Calculated properties

formula, space group, case, functional, remark, result, experimental value
BaPtGe2, R-3m, -, vdW-DF3-opt1, -, electronic DOS in a window of about ±0.2 eV centered on the Fermi energy 0.374 states/eV per atom; mean Fermi velocity ⟨vF⟩ 5.936 10⁵ m/s, -
Cd₂BaAs₂, "I4/mmm, #139", -, HSE06+D3, -, average volume per atom 24.9 Å³ per atom, -
C12H12Cu2O4S4, P21/c, -, r2SCAN+rVV10, -, mean atoms-in-molecules (AIM) basin volume for Cu 14.2 Å³; mean atoms-in-molecules (AIM) basin volume for H 6.1 Å³; mean atoms-in-molecules (AIM) basin volume for C 9.3 Å³; mean atoms-in-molecules (AIM) basin volume for O 15.2 Å³; mean atoms-in-molecules (AIM) basin volume for S 21.5 Å³, -
ordered PbSe₀.₅Te₀.₅, "Fd-3m, #227", -, GW (G0W0 from r2SCAN), -, theoretical VBM–CBM gap 0.92 eV, "PbSe0.5Te0.5 (alloy, Fm-3m): band gap = 0.3 eV (300 K, optical gap)"
15R-silicon carbide, -, "C self-interstitial, at the allowed chemical potentials that minimize its formation energy", r2SCAN with HSE06 band edges, -, formation energy at the VBM for charge state +2 3.87 eV; formation energy at the VBM for charge state +1 4.82 eV; formation energy at the VBM for charge state 0 6.48 eV; formation energy at the VBM for charge state -1 9.22 eV; formation energy at the VBM for charge state -2 12.25 eV, -
C₂₀H₁₀CoN₁₂, "P-1, #2", -, r2SCAN+rVV10, -, Vzz(Co) -12.3 ×10²¹ V/m²; asymmetry parameter of the electric field gradient at Co 0.39; magnitude of the Co quadrupole coupling constant 125 MHz; highest NQR transition frequency for Co 26.3 MHz, -
C₃₂H₃₀Cu₂N₆O₆, "P-1, #2", -, HSE06, -, theoretical direct gap Eg^dir 3.55 eV, -
NiSc₃, "Cmcm, #63", (001) plane strained biaxially by -4.5%, r2SCAN, -, electronic DOS in a window of about ±0.2 eV centered on the Fermi energy 1.113 states/eV per atom; total energy per atom referenced to zero strain 33.33 meV atom⁻¹; mean biaxial stress (tension positive) -5.735 GPa, -
plutonium monosulfide (PuS), "R-3m, #166", "(0001) facet, terminated by half a layer of Pu, with S beneath", r2SCAN, -, μ_loc (topmost Pu atoms) 5.01 μB, -
TlPdS₂O₈, "P-1, #2", -, r2SCAN, -, magnitude of ms(Pd) with SOC 0.62 μB, -
MoTa₅, "P2/m, #10", -, r2SCAN, -, "plasma frequency 5.92 eV; vF,rms 4.84 ×10⁵ m/s; electrical resistivity times electron MFP 7.36 ×10⁻¹⁶ Ω m²; plasma frequency along the direction where it is lowest 5.86 eV; ħω_p (max) 6.03 eV; ρλ along the most favorable axis 7.20 ×10⁻¹⁶ Ω m²", -
ThCs₂I₆, "P-3m1, #164", -, HISS+SOC, -, theoretical Eg (direct) 4.150 eV, -
Ag₅Y₄Sr, "P4/mmm, #123", -, r2SCAN, -, small-sphere absorption in water over the 400–700 nm range 34 μm²/μm³; small-sphere absorption in water over the 700–1350 nm range 7.5 μm²/μm³, -
ammonium dithiocarbamate (NH₄CH₂NS₂), "Cc, #9", -, r2SCAN+rVV10 shifted to the HSE06 gap, -, long-wavelength refractive index 1.88; electronic dielectric constant 3.53; real part of the complex refractive index at 589 nm 1.94; Δn (long-wavelength limit) 0.132; 589 nm birefringence 0.153; Abbe coefficient 19, -
GaRuLa, "P4/nmm, #129", -, r2SCAN, -, ⟨q_Bader⟩(La) 1.32 e; ⟨q_Bader⟩(Ru) -0.89 e; ⟨q_Bader⟩(Ga) -0.43 e, -
YVO4, P4/nbm, -, SG4, -, average volume per atom 11.5 Å³ per atom, YVO4 (I41/amd): volume = 13.28 Å³/atom (diffraction)
TaCoBa₂O₆, "I4/mmm, #139", -, r2SCAN+U, -, magnitude of the Co quadrupole coupling constant 120 MHz; highest NQR transition frequency for Co 25.8 MHz; Vzz(Ta) 17.8 ×10²¹ V/m²; asymmetry parameter of the electric field gradient at Ta 0.01; magnitude of the Ta quadrupole coupling constant 1365 MHz; highest NQR transition frequency for Ta 293 MHz, -
Pd₃Hf₂Mg, "P-3m1, #164", -, r2SCAN, -, average volume per atom 17.5 Å³ per atom, -
LiNiCr(PO4)2, Pmn21, -, r2SCAN+U, -, bulk modulus B0 131 GPa, -
NaCl-type lanthanum monoxide, -, -, r2SCAN, -, ε1 at 633 nm -7.4; absorptive part ε2 of the complex permittivity for 633 nm light 3.4, -
PdRb₂H₂ (110), "I4/mmm, #139", 9.0 Å thick film, HSE06, doubtful: it includes the strain energy of another functional's geometry, surface energy σ 0.17 J m-2, -
Ta₄SrO₁₁, "P6₃22, #182", -, r2SCAN, -, ρ_calc 7.81 g cm⁻³; ΔE vs. competing phases -15 meV atom⁻¹; cohesive energy (E_coh) 7.28 eV atom⁻¹, -
AlZnAgF₆, "P-31c, #163", vacancy on the F sublattice, r2SCAN with HSE06 band edges, -, (-1/+1) charge transition level above the VBM 3.05 eV; (-1/+1) charge transition level below the CBM 1.59 eV, -
monoclinic Cu2GeS3, Cc, -, r2SCAN+rVV10, -, elastic shear modulus 37 GPa; tensile modulus 97 GPa, -